{"formula": "hexagonal NbFeBa₂O₆", "sg": "P6₃/mmc", "case": "at 300 K", "xc": "r²SCAN+U", "frequency below which heat is carried (50%) [cm-1]": 58, "frequency below which heat is carried (90%) [cm-1]": 202}
{"formula": "rhombohedral FeLaO₃", "case": "+2% uniaxial strain along [11-20]", "xc": "HSE06", "largest spin moment on one atom [μB]": 4.064, "measured": "unstrained FeLaO3 (orthorhombic perovskite, Pnma): ordered moment 4.6 μB (for Fe)"}
{"formula": "orthorhombic Ga₅Co₆Fe", "sg": "Cmmm", "xc": "r2SCAN", "magnetic moment [μB per atom]": 0.00}
{"formula": "rhombohedral ordered Hg₀.₂₅Cd₀.₇₅S", "sg": "R3m", "xc": "AM05", "remark": "doubtful: it includes the strain energy of another functional's geometry", "formation energy [eV per atom]": -0.49}
{"formula": "cubic V₃Sb (100)/orthorhombic GeS (001) interface", "xc": "r²SCAN+rVV10", "shortest distance across [Å]": 2.25, "interface dipole [eV]": -0.970}
{"formula": "orthorhombic TiBr₂Cl", "sg": "Amm2", "xc": "HSE06", "calculated band gap [eV]": 2.43}
{"formula": "BaSiSe3", "sg": "C2/m", "xc": "r²SCAN+rVV10 shifted to the HSE06 gap", "refractive index at 589 nm (at 30° from c)": 2.41, "refractive index at 589 nm (along b)": 2.58, "refractive index at 589 nm (at 33° from a)": 2.59}
{"formula": "monoclinic Al₂ZnS₄", "sg": "Pm", "xc": "r2SCAN", "electron effective mass [electron masses]": 0.31}
{"formula": "orthorhombic Cu₂BaSe₂", "xc": "r²SCAN+rVV10", "volume [Å³ per atom]": 21.3, "measured": "volume 21.78 Å³/atom (diffraction)"}
{"formula": "trigonal GaSF", "sg": "P3m1", "case": "2D sheet, 1 layer", "xc": "rVV10", "remark": "doubtful", "surface electron affinity [eV]": 4.00}
{"formula": "orthorhombic CoC₄N₂H₄Cl₂", "sg": "Cmmm", "case": "2D sheet, 1 layer", "xc": "HISS", "surface ionization energy [eV]": 6.92}
{"formula": "tetragonal Cu₃BaSi", "sg": "P4/nmm", "xc": "r2SCAN", "mean Bader charge (Ba) [e]": 1.21, "mean Bader charge (Cu) [e]": -0.27, "mean Bader charge (Si) [e]": -0.41}
{"formula": "SrIn4", "sg": "C2/m", "xc": "r2SCAN", "interband ε2 (3 eV)": 15, "interband ε2 (5 eV)": 2.7}
{"formula": "pyrite-type RuSe₂", "case": "V_Ru defect", "xc": "HSE06", "remark": "further charges may be stable", "transition level above valence band (+3/+2) [eV]": 0.21, "transition level below conduction band (+3/+2) [eV]": 1.05, "transition level above valence band (+2/+1) [eV]": 0.42, "transition level below conduction band (+2/+1) [eV]": 0.84, "transition level above valence band (+1/0) [eV]": 0.66, "transition level below conduction band (+1/0) [eV]": 0.60}
{"formula": "cubic Au₁₂Ge", "sg": "Im3̄", "case": "Cu_Au defect, 1 in 24", "xc": "r²SCAN+rVV10+SOC", "remark": "doubtful: it includes the strain energy of another functional's geometry", "substitution energy [eV]": -0.03}
{"formula": "hexagonal Ga₃O₄", "sg": "P6₃mc", "xc": "r2SCAN", "shear modulus [GPa]": 63, "Young's modulus [GPa]": 164}
{"formula": "monoclinic Mo₇VBr₁₆Cl₈", "sg": "Cm", "xc": "r²SCAN+U+rVV10", "bulk modulus [GPa]": 14}
{"formula": "tetragonal CaB₄", "sg": "P4/mbm", "xc": "r2SCAN", "shear modulus [GPa]": 122, "Young's modulus [GPa]": 287}
{"formula": "zinc-blende ZnS", "sg": "F-43m", "case": "Cl on S's site, in the growth that favours it most", "xc": "r²SCAN with HSE06 band edges", "formation energy with Fermi level in mid gap [eV]": 0.27}
{"formula": "monoclinic VHfO₄ (110) surface", "sg": "C2/m", "case": "terminated by O over O and V, from the bulk band edges", "xc": "HSE06", "surface ionization energy [eV]": 6.88}
{"formula": "tetragonal PtNiTi₂", "sg": "P4/mmm", "xc": "r2SCAN", "bulk modulus [GPa]": 187}
{"formula": "CoSn-type TlPt (0001) surface", "xc": "RPBE", "remark": "relaxed again to a volume 8% larger than its try's", "adsorption energy of CO by RPBE [eV]": -0.82, "adsorption energy of COOH by RPBE [eV]": 0.28, "adsorption energy of CO less that of COOH by RPBE [eV]": -1.09}
{"formula": "monoclinic Pu₂ThSe₃", "sg": "C2/m", "xc": "r²SCAN+rVV10", "states at the Fermi level per eV per atom of its element (Th 6d)": 0.41, "states at the Fermi level per eV per atom of its element (Th 5f)": 0.29, "states at the Fermi level per eV per atom of its element (Pu 6d)": 0.23, "states at the Fermi level per eV per atom of its element (Pu 5f)": 1.16, "states at the Fermi level per eV per atom of its element (Se 4p)": 0.051}
{"formula": "monoclinic HfSc₂MgN₄", "sg": "P2/m", "xc": "r²SCAN + SOC", "remark": "The undoped crystal's own electrons and holes change the coefficient by 10 μV/K or more up to 10¹⁸ per cm³ at 300 K, up to 10²⁰ at 600 K and up to 10²⁰ at 900 K, and the second set's often at heavier doping and lower temperature too. Those values, of which some even have their sign reversed, hang on the gap, and on giving electrons and holes the same relaxation time. r2SCAN usually makes a gap too narrow. HSE06 gives these bands a gap of 0.72 eV", "undoped Seebeck coefficient (third, 300 K) [μV/K]": 380, "undoped Seebeck coefficient (third, 600 K) [μV/K]": 316, "undoped Seebeck coefficient (third, 900 K) [μV/K]": 292}
{"formula": "orthorhombic Ni₄SiB", "sg": "Pnma", "xc": "r2SCAN", "mean Bader charge (Ni) [e]": -0.06, "mean Bader charge (Si) [e]": 0.48, "mean Bader charge (B) [e]": -0.22}
{"formula": "As in place of Si at the interface of TiSi(001) on Si(111)", "case": "0.49×10¹⁴ per cm²", "xc": "r2SCAN", "remark": "an idealized interface; this method failed its lab check", "shift of the electron barrier (doped less clean) [eV]": -0.03}
{"formula": "triclinic MoFeMn₂O₆", "sg": "P1", "xc": "r²SCAN+U", "volume [Å³ per atom]": 11.0}
{"formula": "orthorhombic Pt₂Ca₂AsP", "sg": "Pmc2₁", "xc": "r2SCAN", "electrons per atom (filled shells, Pt 5d)": 9.0, "band centre from the Fermi level (filled shells, Pt 5d) [eV]": -4.05, "electrons per atom (filled shells, As 4s)": 1.7, "band centre from the Fermi level (filled shells, As 4s) [eV]": -11.78, "electrons per atom (filled shells, As 4p)": 4.3, "band centre from the Fermi level (filled shells, As 4p) [eV]": -3.58}
{"formula": "wurtz-stannite CdLi₂SiS₄", "case": "Hᵢ defect", "xc": "r²SCAN with HSE06 band edges", "transition level above valence band (+1/-1) [eV]": 2.55, "transition level below conduction band (+1/-1) [eV]": 1.32}
{"formula": "hexagonal GaYO₃", "sg": "P6₃cm", "xc": "r2SCAN", "bulk modulus [GPa]": 174}
{"formula": "tetragonal PtIrZrMg", "sg": "I4̄m2", "xc": "r2SCAN", "unscreened plasma energy of free electrons [eV]": 4.97, "least unscreened plasma energy over polarisations [eV]": 2.22, "lowest plasmon [eV]": 13.67, "plasmonic quality −ε1/ε2 at 633 nm": 0.19, "sunlight absorbed by an opaque piece [%]": 39, "daylight through a 10 nm film [%]": 27}
{"formula": "monoclinic VCoKSe₃", "sg": "P2₁/m", "xc": "r2SCAN", "calculated band gap [eV]": 0.34}